Computed values

Q: What does r2SCAN give for Co₃Mn₁₀N₁₃ in R3m, rhombohedral?
A: The volume is 9.3 Å³ per atom.

Task: estimate the r²SCAN+rVV10 result for Zr₂SiSe₆ in P1̄, triclinic.
Answer: volume 26.2 Å³ per atom

Q: What does PET-OMat-S (machine-learned potential) give for FeCo₂Pt₄Ni in P2/m, monoclinic (under biaxial strain of +0.5% in the (100) plane)?
A: The volume is 13.5 Å³ per atom.

Q: What does SOGGA11 give for SrFeF₆ in R3̄, rhombohedral (remark: doubtful)?
A: The volume is 18.0 Å³ per atom.

Q: What does r2SCAN give for U₄Co₇B₆ in Im3̄m, cubic?
A: The volume is 12.7 Å³ per atom.

Task: estimate the r2SCAN result for AlPO₄ in Pm, monoclinic.
Answer: volume 13.8 Å³ per atom
In the lab, AlPO4 (P3221) shows a volume of 12.88 Å³/atom (298 K, diffraction).

Q: What does r2SCAN give for Nd₃Pd₅Sn₅ in C2/m, monoclinic?
A: The volume is 21.8 Å³ per atom.

Task: estimate the HSE06 result for Sc2Ag2Cu2CdIn in P-4m2.
Answer: volume 17.9 Å³ per atom

Task: estimate the r2SCAN result for LaTeI in P4/nmm.
Answer: volume 35.0 Å³ per atom

Q: What does LDA give for Pb₄ZnS₃Se₂ in I4mm, tetragonal?
A: The volume is 24.0 Å³ per atom.

Q: What does r2SCAN give for SrSn₂Se₅ in C2/c, monoclinic (spin polarization neglected)?
A: The volume is 28.5 Å³ per atom.

Q: What does PET-MAD-S 1.6 (machine-learned potential) give for WMoRu₅Ag in Amm2, orthorhombic (under biaxial strain of +2.4% in the (001) plane)?
A: The volume is 14.7 Å³ per atom.